Calculated properties

According to r²SCAN, monoclinic AgHg2InS4 [Cm] has a bulk modulus of 55 GPa.
According to r²SCAN, rhombohedral ordered Ca2Ge0.5Si0.5 [R-3m] has a bulk modulus of 39 GPa.
According to r²SCAN, orthorhombic Rb3AsO4 [Pnma] has a bulk modulus of 35 GPa.
According to r²SCAN, Pt5Zn6 [Immm] has a bulk modulus of 163 GPa.
At the r²SCAN+rVV10 level, tetragonal UNBr [P4/nmm] shows a bulk modulus of 50 GPa.
At the r²SCAN+U level, orthorhombic Li3Mg2Ni2RuO8 [Cmm2] shows a bulk modulus of 143 GPa.
According to r²SCAN, monoclinic Pt5SbSe3 [Pc] has a bulk modulus of 137 GPa.
At the r²SCAN level, tetragonal Zr2TiN3 [I4/mmm] shows a bulk modulus of 262 GPa.
According to r²SCAN, orthorhombic Sb2O3 [Pccn] has a bulk modulus of 24 GPa. In experiments on Sb2O3 (Pccn), the bulk modulus is 27 GPa (powder, high-pressure X-ray diffraction).
According to r²SCAN, ZnInGaSe2Te2 [C2] has a bulk modulus of 36 GPa.
According to r²SCAN, Ni8SiB2 [C2/m] has a bulk modulus of 238 GPa.
At the r²SCAN level, cubic LaH2 shows a bulk modulus of 64 GPa. In the lab, LaH2 (Fm-3m) shows a bulk modulus of 66.7 GPa (at room temperature, by high-pressure x-ray diffraction).